Simulation summary

barium chromium oxide Ba$_3$Cr$_2$O$_6$ (R-3c) / r²SCAN+U / stiffness coefficient c$_{11}$: 199 GPa / stiffness coefficient c$_{12}$: 88.1 GPa / stiffness coefficient c$_{13}$: 53.9 GPa / stiffness coefficient c$_{33}$: 240 GPa / stiffness coefficient c$_{44}$: 39.5 GPa / stiffness coefficient c$_{14}$: 7.8 GPa
La3MnNi8 (R3m) / r2SCAN / V/N: 15.3 Å3/atom
C18H26Mo4N6O14 (P-1) / HSE06 / calculated energy gap: 3.83 eV
a-Hf$_{33.33}$O$_{66.67}$, Ru$_{Hf}$, average over sites / HSE06 (remark: this method failed its lab check; a learned potential made the glass) / U_eff = E(q+1) + E(q−1) − 2E(q) at q = 0: 0.98 eV / U_eff = E(q+1) + E(q−1) − 2E(q) at q = -1: 0.66 eV
RbBi2 (Fd-3m) / r²SCAN+rVV10 / F$_{vib}$ including zero-point energy at 50 K: 8 meV per atom / F$_{vib}$ including zero-point energy at 100 K: -4 meV per atom / F$_{vib}$ including zero-point energy at 200 K: -45 meV per atom / F$_{vib}$ including zero-point energy at 298 K: -98 meV per atom / F$_{vib}$ including zero-point energy at 600 K: -305 meV per atom / F$_{vib}$ including zero-point energy at 1000 K: -641 meV per atom
copper silicide Cu$_5$Si (P-62m) / WC / min. optical phonon freq. at Γ (imag. as negative): 121.1 cm⁻¹
CaLaAlSiTe2 (R-3m) / r²SCAN+rVV10 / formation enthalpy: -1.13 eV atom⁻¹
lithium holmium tungsten oxide LiHoW$_2$O$_8$ (P2/c) / r2SCAN / conduction-band density-of-states effective mass: 5.4 m_0 / CB effective density of states at 300 K: 3.2e+20 per cm³ / spacing of the two lowest CBs: 0.00 eV / effective mass of a hole (m*$_h$): 3.4 m_0 / valence band DOS mass: 4.1 m_0 / VB effective density of states at 300 K: 2.1e+20 per cm³
C$_6$H$_{17}$NO$_2$P$_2$ (P-1) / r²SCAN+rVV10 / shear modulus G: 6.9 GPa / Young's modulus E: 17.8 GPa / Poisson's ratio ν: 0.29 / ρ: 1.42 g cm⁻³ / bulk modulus: 13.9 GPa / universal anisotropy index A^U: 1.6
barium terbium niobium oxide Ba$_2$TbNbO$_6$ (I4/m) / r²SCAN+D4 / a-axis lattice constant: 5.962 Å / c: 8.505 Å [experimental value: a = 5.984, c = 8.482 Å (diffraction)]
Bi$_2$GeO$_5$ (Cm) / r2SCAN / c$_v$ at 298 K: 0.276 J/(g K)
HgGeF6 (R-3) / r2SCAN / K$_0$: 28 GPa
intermetallic Ti$_2$TaNb$_8$ (C2/m), (110)-oriented surface, 8.6 Å slab / LDA / electronic density of states near the Fermi level (within about 0.2 eV): 1.458 states/eV per atom
intermetallic Pt$_7$Ni (Fm-3m) / r2SCAN / min. optical phonon freq. at Γ (imag. as negative): 77.64 cm⁻¹
strontium gallium phosphide SrGaP (P3m1) / PBEsol / VRH shear modulus G: 29.65 GPa / E$_{Hill}$: 74.09 GPa / elastic stiffness c11: 96.71 GPa / elastic stiffness c12: 28.00 GPa / elastic stiffness c13: 34.59 GPa / elastic stiffness c33: 62.56 GPa
barium titanium oxide BaTi$_6$O$_{13}$ (P-1) / r²SCAN (on a learned potential's structures, which DFT didn't relax again where its forces were small, with any size correction from that potential's own relaxations) / E$_m$ (H_i, 3D): 0.97 eV